Calculated properties

When tetragonal Zr3Au2 [No. 139] is calculated with DFT (PBEsol), the V/N is 19.9 A^3/atom. We ran r2SCAN meta-GGA on tetragonal Fe4PS3 [No. 99] and found that its D_calc is 3.77 g/cm³, its cohesive energy per atom is 4.25 eV per atom and its DOS at the Fermi level is 0.459 per eV per atom. When tetragonal CsMnBi [No. 129] is calculated with r2SCAN+rVV10 and PBEsol+U, the ε(0) is 12.8. When monoclinic FrMn(SeO4)2 [No. 12] is calculated with r2SCAN+U, the b-axis hole mass mh,b is 3.8 m_0. When tetragonal Ta4Nb3Fe [No. 123] is calculated with r2SCAN meta-GGA, the saturation magnetization is 0.068 T and the spin polarization at EF is -1 %. We ran HSE06 hybrid DFT on La2B4O9 [P-1] and found that its computed direct band gap is 6.91 eV and its computed energy gap including spin-orbit interaction is 6.88 eV. We ran r2SCAN meta-GGA on tetragonal MnFe2PtN [No. 123] and found that its zz component of the Mn electric-field-gradient tensor in its principal axis system is -2.94 ×10²¹ V/m², its asymmetry parameter of the electric field gradient at Mn is 0.00, its magnitude of CQ(Mn) is 23.5 MHz, its highest Mn NQR frequency is 7.04 MHz, its zz component of the Fe electric-field-gradient tensor in its principal axis system is -5.18 ×10²¹ V/m² and its asymmetry parameter of the electric field gradient at Fe is 0.54. When triclinic ordered Hg0.5Cd1.5InAsS2 [No. 1] is calculated with HSE06 hybrid DFT, the computed energy gap including spin-orbit interaction is 1.21 eV and the energy relative to competing phases is 38 meV atom⁻¹. We ran r2SCAN meta-GGA on the (001) tetragonal Be3SiAs2Se2 surface [No. 115] and found that its specific surface energy is 0.88 J/m2. When NbNi3Se4 [P-43m] is calculated with r2SCAN meta-GGA, the V/N is 21.0 A^3/atom. In experiments on unstrained AgAlO2 (Pna21), the band gap is 2.83 eV. We ran HISS+SOC on orthorhombic AgAlO2 [No. 33] (-1.2% biaxial strain in the (001) plane) and found that its computed band-gap energy is 3.24 eV. When non-crystalline (SiO2)0.61(ZrO2)0.39 is calculated with r2SCAN with HSE06's shift (remark: a learned potential made the glass), the computed optical band gap (Tauc) is 5.766 eV and the refractive index (633 nm) is 1.728. When monoclinic BaSr(CN2)Br2 [No. 8] is calculated with r2SCAN meta-GGA, the magnitude of CQ(Sr) is 25.2 MHz, the highest Sr NQR frequency is 4.17 MHz, the zz component of the C electric-field-gradient tensor in its principal axis system is -4.13 ×10²¹ V/m² and the asymmetry parameter of the electric field gradient at C is 0.04. When Ag2ZnSnTe4 [I-4] is calculated with B3LYP, the V/N is 34.4 A^3/atom. We ran r2SCAN meta-GGA on orthorhombic BaZnOSe [No. 63] and found that its ε(0) is 19.0. We ran TPSS on MAX-phase Ti2AlN (-2% uniaxial strain along [1-100]) and found that its density of states within about 0.2 eV of the Fermi energy is 0.460 states/eV per atom. When Rb2Se3(010) grown on gallium arsenide (100) is calculated with r2SCAN+rVV10, the work of separation per unit area is 0.517 J/m2, the shortest interatomic distance across the interface is 2.53 angstrom and the potential step due to the interface dipole is -2.54 eV. We ran r2SCAN meta-GGA on tetragonal ZrVPb [No. 139] (on the lattice of ZrVSb) and found that its lowest zone-center optical phonon frequency (negative if imaginary) is 67.95 cm⁻¹. When monoclinic Y2OBr3 [No. 12] is calculated with r2SCAN + spin-orbit coupling, the valence-band spin-splitting energy is 0.00 meV, the valence-band spin-splitting constant is 0.00 eV Å, the conduction-band spin splitting Δc is 0.00 meV and the spin-splitting coefficient αCB is 0.00 eV Å. We ran r2SCAN+rVV10 on monoclinic C16H8MnN10O4 [No. 14] and found that its ΔHf is -0.03 eV per atom. When beta-CaCr2O4 is calculated with r2SCAN+U, the b-axis hole mass mh,b is 8.0 m_0, the hole eff. mass (a direction) is 13 m_0 and the mh* along c is 16 m_0. Experiment gives NbB (Cmcm) a = 3.297, b = 8.722, c = 3.165 Å (on the paper's own axes). We ran AM05 on CrB-type NbB [No. 63] and found that its length of lattice vector a is 3.272 angstrom, its b lattice parameter is 8.678 angstrom and its c is 3.149 angstrom. When rhombohedral Sb2Te3 [No. 166] (+1.5% biaxial strain in the (10-10) plane, other dimensions held) is calculated with OFR2, the density of states within about 0.2 eV of the Fermi energy is 0.292 states/eV per atom. We ran r2SCAN with HSE06 band edges on the interface between crystalline Nb3TaC4 and amorphous hafnium oxide (remark: a learned potential made the glass; doubtful) and found that its p-SBH is 3.74 eV. We ran r2SCAN with HSE06 band edges on a V_S center in orthorhombic SrYAgS3 [No. 62] (site 4c at 0.12 0.25 0.87) (remark: further charges may be stable) and found that its zero-phonon line energy E_ZPL for capture of an electron by the defect with charge +2 is 1.67 eV, its relaxation energy E_rel (electron capture, initial charge +2) is 0.64 eV, its average phonon energy for electron capture in charge state +2 is 19 meV, its classical barrier height Eb for radiationless electron capture at defect charge +2 is 0.42 eV, its emission peak energy for radiative electron capture in charge state +2 is 1.03 eV and its emission bandwidth at 300 K for electron capture by a center of charge +2 is 0.44 eV. We ran r2SCAN+U on Sr3YNi2O8 [Amm2] and found that its mean atoms-in-molecules (AIM) basin volume for Sr is 15.4 Å³, its mean atoms-in-molecules (AIM) basin volume for Y is 13.1 Å³, its mean atoms-in-molecules (AIM) basin volume for Ni is 6.9 Å³ and its mean atoms-in-molecules (AIM) basin volume for O is 12.6 Å³. When AgTcH2F8 [P-1] is calculated with r2SCAN+rVV10, the electron effective mass at 5° from the a axis is 21 m_0 and the me* at 11° from c is 44 m_0. When PrZnSbO [P4/nmm] (at 600 K) is calculated with r2SCAN meta-GGA, the frequency ω at which the normalized cumulative κL of 100 nm grains reaches 50% is 65 cm⁻¹ and the frequency ω at which the normalized cumulative κL of 100 nm grains reaches 90% is 372 cm⁻¹. When monoclinic Cs2Tl2Se3 [No. 12] is calculated with r2SCAN+rVV10, the zz component of the Cs electric-field-gradient tensor in its principal axis system is 8.20 ×10²¹ V/m², the asymmetry parameter of the electric field gradient at Cs is 0.54, the magnitude of CQ(Cs) is 0.680 MHz, the highest Cs NQR frequency is 0.141 MHz, the zz component of the Tl electric-field-gradient tensor in its principal axis system is -16.0 ×10²¹ V/m² and the asymmetry parameter of the electric field gradient at Tl is 0.63. When orthorhombic SnICl [No. 31] is calculated with rev-vdW-DF2, the V/N is 33.4 A^3/atom. We ran r2SCAN meta-GGA on Y2Pt4ZnGa3 [P-4m2] (-3.6% uniaxial strain along [110]) and found that its V/N is 18.0 A^3/atom. We ran HSE06 with r2SCAN's spin-orbit shift on 1L-WSi2N4/1L-mercuric iodide and found that its computed band gap of HgI2 is 2.56 eV and its computed band gap of WSi2N4 is 2.73 eV.